First-principles data

| formula | symmetry | case | measured | functional | volume [Å³ per atom] |
|---|---|---|---|---|---|
| Ga2In2PSb3 | P3m1, #156 | external pressure of 4 GPa | - | OFR2 | 27.3 |
| AuInPtTe3 | Cmcm, #63 | - | - | r²SCAN+rVV10 | 24.9 |
| Mg2Ni9Sc | R-3m, #166 | ε_biax = -1% in the (0001) plane | - | r2SCAN | 12.4 |
| Li2ZnGeO4 | Pmn21 | - | - | r2SCAN | 10.7 |
| Na4TeO5 | I4 | - | Na4TeO5 (P-1): volume = 11.88 Å³/atom (diffraction) | r2SCAN | 12.6 |
| KRhS3V | P2_1/m, #11 | - | - | r2SCAN | 20.5 |
| Bi2I4O13 | P2_12_12_1, #19 | - | volume = 15.62 Å³/atom (163 K, diffraction) | r²SCAN+D3 | 15.6 |
| AgF | P63/mmc | -2.4% biaxial strain in the (0001) plane | unstrained AgF (Fm-3m): volume = 14.89 Å³/atom (diffraction) | MS-B86bl | 14.6 |